First-principles data

FeCm₂SbO₇ (Imma, orthorhombic)
functional: r2SCAN+U
valence-band separation E_v1 − E_v2 within the VBM spin channel: 0.27 eV

TaAlO₄ (I4₁md, tetragonal), antisite Ta on the Al sublattice (Ta_Al)
functional: DD-RSH-CAM
(2−/1−) double acceptor level above the valence band: 4.90 eV
(2−/1−) double acceptor level below the conduction band: 0.66 eV

ZrRb₂I₄Br₂ (I4/mmm, tetragonal)
functional: r2SCAN+rVV10
average net Bader charge per Rb atom: 0.87 e
average net Bader charge per Zr atom: 2.13 e
average net Bader charge per I atom: -0.63 e
average net Bader charge per Br atom: -0.66 e

RuNb₇ (I4/mmm, tetragonal)
functional: DFT (r2SCAN)
lattice parameter a: 4.598 angstrom
c: 13.10 angstrom
D_calc: 9.006 g/cm3
average nearest-neighbor distance ⟨d_NN⟩: 2.807 angstrom

SbTeBr (Pnma)
functional: r2SCAN+D4
mean atomic volume: 33.3 A^3/atom

InCuSe₂ (P3m1, trigonal)
functional: r2SCAN+rVV10
modulus of rigidity: 18.2 GPa
Young's modulus E: 49.7 GPa
Poisson's ratio ν: 0.36
D_calc: 5.76 g/cm3
bulk modulus (K): 60.2 GPa
universal anisotropy: 0.92
lab value: InCuSe2 (I-42d): shear modulus 21.81 GPa (polycrystal, 295 K, from pulse-echo speeds of sound), Poisson's ratio 0.35 (polycrystal, 295 K, from pulse-echo speeds of sound); InCuSe2 (chalcopyrite, I-42d): Young's modulus 68.8 GPa (ultrasound), density 5.77 g/cm³, bulk modulus 53.6 GPa

C₅H₄NBr₃ (C2/m, monoclinic)
functional: r2SCAN+rVV10
calculated minimum direct energy gap: 2.53 eV

In₄AuBa₂Ge₃ (P4̄m2, tetragonal)
functional: DFT (r2SCAN)
lightness in the CIE L*a*b* color space: 80
a* (CIELAB colour): -1
b* value: 0.00
C*: 1

YSmS₂Cl₂ (Pmm2, orthorhombic)
functional: r2SCAN+rVV10 shifted to the HSE06 gap
remark: 4f levels left out
direct absorption onset at α = 1 μm⁻¹: 4.18 eV
calculated E_onset − E_g: 0.41 eV
direct absorption onset at α = 10 μm⁻¹: 4.36 eV
direct contribution to the absorption coefficient at 589 nm: 0.00 per μm
ideal solar cell efficiency for a 0.5 μm thick absorber with direct absorption only: 0.0 %

AgSbS₂O₈ (R3̄, rhombohedral)
functional: DFT (r2SCAN)
remark: has imaginary modes; without LO-TO splitting
highest-frequency Γ mode without LO–TO splitting: 1257 cm-1

GdBiO4 (P21/c), (210) surface, ending in 2 O (out of 3 O) over O, O, O, O (out of 3 O) and O, from the bulk band edges
functional: DFT (r2SCAN)
E_vac − E_CBM: 5.35 eV

rock-salt NaCl (Fm3̄m, cubic)
functional: BEEF-vdW
isotropic shear modulus: 15.3 GPa
polycrystalline Young's modulus E: 37.9 GPa
isotropic transverse contraction ratio: 0.236
elastic stiffness c11: 49.4 GPa
elastic stiffness c12: 11.1 GPa
elastic stiffness c13: 11.1 GPa
lab value: shear modulus 15.3 GPa (halite), Young's modulus 40 GPa (rock salt), Poisson's ratio 0.252 (rock salt, 297 K, Hill average from single-crystal constants, resonance), C11 48.6 GPa (NaCl type, single crystal), C12 12.88 GPa (cubic, single crystal, 298 K)